Calculated properties

[r2SCAN] orthorhombic Sc4GeCBi (Cmcm): states at the Fermi level per eV per atom of its element (Sc 3d) = 1.10, states at the Fermi level per eV per atom of its element (Ge 4s) = 0.008, states at the Fermi level per eV per atom of its element (Ge 4p) = 0.089, states at the Fermi level per eV per atom of its element (C 2p) = 0.044, states at the Fermi level per eV per atom of its element (Bi 6s) = 0.007, states at the Fermi level per eV per atom of its element (Bi 6p) = 0.045
[r2SCAN] Y3Pd5 (Cmcm), (111) surface, ending in Pd over YPd: outer atoms move out from slab middle (Pd) = -0.06 Å
[r2SCAN+rVV10] Ag2F(01-11) deposited on Al(100): work of separation = 2.05 J/m², shortest distance across = 1.75 Å, contact potential = 0.456 eV
[r2SCAN] Nb6WBi (I4/mmm): density = 10.75 g/cm³, energy above competing phases = 112 meV/atom, cohesive energy = 6.03 eV/atom, states at Fermi level = 0.60 per eV per atom
[r2SCAN+rVV10] LiPb2GaBr6 (R3): energy above hull = 84 meV/atom, cohesive energy = 3.00 eV/atom, density = 5.04 g/cm³, formation energy with spin-orbit coupling = -0.971 eV/atom
[HSE06] Sr6SnGeO2 (Fm-3m): computed band gap = 0.21 eV
[r2SCAN] RhZn2 (Fddd): plasma frequency = 5.08 eV, rms Fermi velocity = 5.86 ×10⁵ m/s, resistivity times mean free path = 11.7 ×10⁻¹⁶ Ω m², lowest plasma frequency = 3.90 eV, highest plasma frequency = 5.93 eV, resistivity times mean free path along best axis = 8.85 ×10⁻¹⁶ Ω m²
[r2SCAN+D3(BJ)-ATM] hexagonal Ti4InC2As (P-6m2): volume = 14.0 Å³ per atom
[r2SCAN] monoclinic Sc2Ir2Zn (C2/c): volume = 17.8 Å³ per atom
[r2SCAN+U+rVV10] monoclinic CsTlCuCl4 (P2_1/m): Curie Weiss temperature = -4.6 K
[r2SCAN+rVV10] Cu2CdSnTe0.4S3.6 (I-42m), random-alloy phase: mean nearest neighbour distances (Cu–Te) = 2.57 Å, mean nearest neighbour distances (Cu–S) = 2.30 Å, mean nearest neighbour distances (Cd–Te) = 2.77 Å, mean nearest neighbour distances (Cd–S) = 2.54 Å, mean nearest neighbour distances (Sn–Te) = 2.71 Å, mean nearest neighbour distances (Sn–S) = 2.44 Å
[r2SCAN+rVV10] orthorhombic RbLa2CuSe3S (Cmcm): energy above hull = 19 meV/atom, cohesive energy = 4.93 eV/atom, density = 5.11 g/cm³
[r2SCAN] triclinic Bi2O(SO4)2 (P-1): volume = 13.7 Å³ per atom [measured: volume 13.49 Å³/atom (diffraction)]
[r2SCAN] ZrGa6Al (Cmmm): nearest neighbours (Ga–Ga) = 2.50 Å, nearest neighbours (Ga–Al) = 2.79 Å, nearest neighbours (Zr–Ga) = 2.80 Å
[r2SCAN + spin-orbit coupling] monoclinic InSbSe4 (P2/m), n-type conduction (remark: The undoped crystal's own electrons and holes change the coefficient by 10 μV/K or more up to 10²⁰ per cm³ at 300 K, up to 10²⁰ at 600 K and up to 10²⁰ at 900 K, and the second set's often at heavier doping and lower temperature too. Those values, of which some even have their sign reversed, hang on the overlap, and on giving electrons and holes the same relaxation time. r2SCAN can close a real gap. HSE06 gives these bands a gap of 0.11 eV): highest power factor over relaxation time (300 K) = 3.0 ×10¹⁰ W/(m K² s), highest power factor over relaxation time (600 K) = 10 ×10¹⁰ W/(m K² s), highest power factor over relaxation time (900 K) = 19 ×10¹⁰ W/(m K² s)
[HSE06] cubic SnGe5N8 (F-43m): computed smallest direct gap = 3.264 eV, hole mass (harmonic mean over directions) = 0.870 m_e, shear modulus (Hill average) = 153.1 GPa, Young's modulus (Hill average) = 379.8 GPa, elastic constant C11 = 365.7 GPa, elastic constant C12 = 183.0 GPa